Formula  Space group  Case  Theory  Remark  Result  expt.
Bi2SeS2  R-3m, no. 166  p-type carriers  r2SCAN + spin-orbit coupling  The undoped crystal's own electrons and holes change the coefficient by 10 μV/K or more up to 10¹⁹ per cm³ at 600 K and up to 10²⁰ at 900 K, and the second set's often at heavier doping and lower temperature too. Those values, of which some even have their sign reversed, hang on the gap, and on giving electrons and holes the same relaxation time. r2SCAN usually makes a gap too narrow. HSE06 gives these bands a gap of 0.62 eV  Seebeck coefficient at 900 K and a carrier concentration of 1e+20 cm⁻³ 358 uV/K; Seebeck coefficient at 900 K and a carrier concentration of 1e+21 cm⁻³ 192 uV/K  -
Na6CoCl8  R-3m, no. 166  -  r2SCAN+U shifted to the HSE06 gap  -  threshold energy for direct absorption of 10 per micrometer 5.91 eV; direct optical absorption coefficient α at λ = 589 nm 0.00 per μm; photovoltaic efficiency limit of a 0.5 μm film from direct optical transitions 0.0 %  -
Ni3IrB2  C2/m, no. 12  -  DFT-r2SCAN  -  elastic tensor component C44 82.9 GPa; elastic tensor component C55 70.7 GPa; elastic tensor component C66 142 GPa; elastic tensor component C15 -36.5 GPa; elastic tensor component C25 -27.8 GPa; elastic tensor component C35 46.1 GPa  -
MgMnGe3O8  P63mc, no. 186  -  r2SCAN+U  -  ΔH_f -2.1 eV/atom  -
SrLaMgRuO6  Pc, no. 7  -  DFT-r2SCAN  -  2p orbital population per O atom (occupied states) 5.0; normalized first moment of the occupied O 2p projected density of states about the VBM -2.62 eV  -
Cmcm tantalum monoboride (010) grown on P-4m2 HgCdTe2(001) [zincblende (100)]  -  -  r2SCAN+rVV10  this method failed a lab check: work of separation  ideal work of separation (W_sep) 2.67 J/m^2  -
In3Hf/amorphous zirconia  -  -  r2SCAN with HSE06 band edges  a learned potential made the glass; doubtful  barrier height Φ_Bp 3.95 eV  -
MgPd5P  P4/mmm, no. 123  -  G₀W₀@r2SCAN  -  hot-electron lifetime at 2 eV (G0W0) 11.9 fs; inelastic mean free path of electrons at 2 eV from one-shot GW 7.9 nm; inelastic mean free path of electrons at 5 eV from one-shot GW 2.1 nm; τ_h at 2 eV (G₀W₀) 6.2 fs; G0W0 hole inelastic mean free path at 2 eV 1.35 nm  -
Hf3TaN2  Cmcm  -  DFT-r2SCAN  -  Im ε_inter at ħω = 0.5 eV 35; Im ε_inter at ħω = 0.75 eV 26; Im ε_inter at ħω = 1 eV 24; Im ε_inter at ħω = 1.25 eV 17; Im ε_inter at ħω = 1.5 eV 15; Im ε_inter at ħω = 2 eV 13  -
Ba5TeS4  C2/m  -  r2SCAN+rVV10  -  3p orbital population per S atom (occupied states) 5.5; normalized first moment of the occupied S 3p projected density of states about the VBM -1.27 eV  -
Y3Mg3CuZn2  P-62m, no. 189  -  DFT-r2SCAN  -  Im ε_inter at ħω = 0.5 eV 70; Im ε_inter at ħω = 0.75 eV 38; Im ε_inter at ħω = 1 eV 28; Im ε_inter at ħω = 1.25 eV 26; Im ε_inter at ħω = 1.5 eV 25; Im ε_inter at ħω = 2 eV 16  -
Rb2AgAuCl5F  Fmm2, no. 42  -  PET-MAD-S 1.6+D3(BJ) (machine-learned potential)  -  lowest optical phonon frequency at Γ (imaginary shown as negative) -53.83 cm^-1  -
chalcostibite CuSbS2  Pnma, no. 62  -  r2SCAN+rVV10  -  hull distance 2 meV per atom; cohesive energy 3.60 eV/atom; volumetric mass density 5.04 g/cm³; formation energy with SOC -0.322 eV/atom  density = 4.95 g/cm³ (chalcostibite, natural mineral), formation enthalpy = -127 kJ/mol (at 298 K, by electromotive force measurements)
CsCrP2O7 (100) surface  P21/c, no. 14  outermost layer O, subsurface O, from the bulk band edges  r2SCAN+U  -  surface EA 3.6 eV  -
Ba3SrBi2O9  P-3m1, no. 164  electron carriers  r2SCAN + spin-orbit coupling  The undoped crystal's own electrons and holes change the coefficient by 10 μV/K or more up to 10¹⁹ per cm³ at 900 K, and the second set's often at heavier doping and lower temperature too. Those values hang on the gap, and on giving electrons and holes the same relaxation time. r2SCAN usually makes a gap too narrow  Seebeck coefficient at 600 K and a carrier concentration of 1e+18 cm⁻³ -405 uV/K; Seebeck coefficient at 600 K and a carrier concentration of 1e+19 cm⁻³ -222 uV/K; Seebeck coefficient at 600 K and a carrier concentration of 1e+20 cm⁻³ -78 uV/K  -
CuZn2GaTe4  I-42m  at 600 K  r2SCAN+rVV10  -  lattice thermal conductivity κ_L in the a direction 5.7 W m-1 K-1; b-axis lattice thermal conductivity 5.7 W m-1 K-1; lattice part of the thermal conductivity along c 5.7 W m-1 K-1  -